DFT results

[PET-OMAD-S (machine-learned potential)] Ruddlesden-Popper Sr2TiO4 [I4/mmm], under 2 GPa pressure: volume = 13.2 Å³ per atom [experiment: Sr2TiO4 (I4/mmm) at ambient pressure: volume 13.58 Å³/atom (diffraction)]
[r2SCAN meta-GGA] cubic CaEr2O4 [Fd-3m]: energy of formation = -3.71 eV per atom
[VASP (PBEsol with hybrid band edges)] SnS, doped with 10^20.4 cm⁻³ Na, grown at 700 °C with anion share 1: log10 of the holes per cm³ = 20.40, log10 of the compensating charge per cm³ = 16.71, log10 of the solubility per cm³ = 20.55, supersaturation = -0.0846 eV
[r2SCAN meta-GGA] tetragonal Na2La2Sb2O [I4/mmm]: energy of formation = -1.50 eV per atom
[DFT (PBE)] AlB2-type TiB2, uniaxial strain ε = +2.4% along [1-100]: volume = 8.7 Å³ per atom [experiment: unstrained TiB2 (P6/mmm): volume 8.55 Å³/atom (diffraction)]
[r2SCAN meta-GGA] monoclinic ordered Cs0.5Li1.5O [C2/m]: net moment = 0.00 μB per atom
[Boltzmann equation in PET-MAD (on a structure that the potential relaxed and DFT didn't)] trigonal NaZnOF [P3m1], temperature: 300: mean lattice thermal conductivity at 300 K by the Boltzmann equation in a learned potential = 6.90 W/(m K), lattice thermal conductivity in its best direction at 300 K by the Boltzmann equation in a learned potential = 7.50 W/(m K), lattice thermal conductivity in its worst direction at 300 K by the Boltzmann equation in a learned potential = 5.80 W/(m K), ratio of the best direction's lattice thermal conductivity to the worst's at 300 K by the Boltzmann equation in a learned potential = 1.29, mean lattice thermal conductivity with one isotope of each element at 300 K by the Boltzmann equation in a learned potential = 7.00 W/(m K), mean width of the phonons, as a share of their frequency, at 300 K by the Boltzmann equation in a learned potential = 2.7 %
[MACE-MPA-0 (machine-learned potential)] NaCl-type LaSb: volume = 35.3 Å³ per atom [experiment: volume 34.35 Å³/atom (diffraction)]
[DFT (PBEsol)] Al, under 20 GPa pressure: electron-phonon coupling constant λ = 0.238, electrons' mean free path at 300 K = 45.81 nm [experiment: Al (Fm-3m) at ambient pressure: electron–phonon coupling constant 0.38 (by McMillan's formula)]
[r²SCAN+rVV10] Tl2SnTe2 [P-3m1]: density = 7.57 g/cm³, energy above competing phases = 37 meV/atom, cohesive energy = 2.92 eV/atom, states at Fermi level = 0.02 per eV per atom
[PBEsol, at 300 K with vibrations] tetragonal LaRu2P2 [I4/mmm]: volume at 300 K with vibrations by PBEsol = 17.18 Å³ per atom
[DFT (PBEsol)] trigonal ordered Ga0.5Al0.5N [P3m1]: mean electron mass = 0.24 electron masses
[r²SCAN+rVV10, from the optical spectrum] hexagonal CsNbPo3 [P6_3/mmc]: plasma energy of the free electrons = 1.53 eV
[r2SCAN meta-GGA] (0001)-oriented alpha-Na2MgPb surface: surface energy = 0.24 J/m²
[r²SCAN+rVV10] tetragonal LaOs2GeSi [I4mm]: field gradient Vzz at La = -20.14 10²¹ V/m², asymmetry η of the gradient at La = 0.00, frequency of ¹³⁹La's highest NQR line = 21.49 MHz
[DFT (PBEsol)] tetragonal PtS [P4_2/mmc], +1% [001] uniaxial strain, lateral dimensions fixed: mean distance to the nearest neighbour = 2.315 Å, shortest distance from S to its first shell of neighbours = 2.315 Å, longest distance from S to its first shell of neighbours = 2.315 Å
[HSE06 hybrid DFT] monoclinic Sc2O3: calculated band gap = 5.26 eV [experiment: Sc2O3 (Ia-3): band gap 5.9 eV (single crystal)]
[DFT (PBE)] Ge3Si [P-4m2]: volume = 23.0 Å³ per atom
[r²SCAN+rVV10] (111)-oriented cubic Hf2ReAl surface [Fm-3m]: surface energy = 2.43 J/m²
[r2SCAN meta-GGA] LiMoSe2 [F-43m]: net moment = 0.00 μB per atom
[r2SCAN meta-GGA] tetragonal TlAgTe [P4/nmm]: static permittivity = 28.5
[DFT (PBEsol)] alpha-quartz BeF2 [P3_121], +0.75% (0001) biaxial strain: static permittivity = 3.5
[r²SCAN+rVV10] monoclinic Bi2CuO2I3 [P2_1/m]: density = 7.23 g/cm³, energy above competing phases = 23 meV/atom, cohesive energy = 3.26 eV/atom
[DFT (PBEsol)] rutile-type RuO2, under 6 GPa pressure: change in volume = -2.037 %
[HSE06 hybrid DFT] cubic SnF3 [Fm-3m]: calculated band gap = 4.13 eV
[r2SCAN meta-GGA] Na2O [Fm-3m]: energy of formation = -1.36 eV per atom [experiment: formation enthalpy -99.45 kcal/mol (291 K)]
[r²SCAN+rVV10] rhombohedral SrIn2Se2 [R-3m]: energy of formation = -1.15 eV per atom
[r²SCAN+rVV10] monoclinic RbTlAu2Br6 [Cm], without spin polarization: density = 6.06 g/cm³, cohesive energy = 2.70 eV/atom
[r2SCAN meta-GGA] IrCuAl2 [P4/mmm], on the lattice of NiCuAl2: density of states within about 0.2 eV of the Fermi level = 0.232 states/eV per atom, mean Fermi velocity = 7.739 10⁵ m/s
[DFT (PBEsol)] γ′-Ni3Al: calculated band gap = 0.00 eV [experiment: band gap 0 eV (Cu3Au type, a metal, no gap)]
[WC] HfSe2, sheet: electron affinity = 5.04 eV
[r²SCAN+rVV10] orthorhombic K3NaS3Cl2 [Pmn2_1]: calculated least direct gap = 1.96 eV